Simulation summary

PBEsol run on tetragonal MnNi4 (space group #87) finished: near-Fermi-level density of states (DOS, window half-width ≈ 0.4 eV) = 1.370 states/eV per atom, degree of spin polarisation around E_F = -17.88 %, Hill-averaged shear modulus G_H = 97.37 GPa, modulus of elasticity (Hill average) = 251.7 GPa, elastic tensor component C11 = 308.6 GPa, elastic tensor component C12 = 130.2 GPa; vs expt.: MnNi4 (alloy, Fm-3m): Young's modulus = 191 GPa (nanoindentation)
r2SCAN run on Sc3AsTe2 (space group C2/c), neutral Te-on-Sc antisite (site 2 of 2), 36-atom cell finished: near-Fermi-level density of states (DOS, window half-width ≈ 0.4 eV) = 0.473 states/eV per atom
r2SCAN run on orthorhombic Zr2TaRu6Al3 (space group #65) finished: near-Fermi-level density of states (DOS, window half-width ≈ 0.4 eV) = 0.404 states/eV per atom
SG4 run on monoclinic V5GaGe2 (space group #15) finished: near-Fermi-level density of states (DOS, window half-width ≈ 0.4 eV) = 0.846 states/eV per atom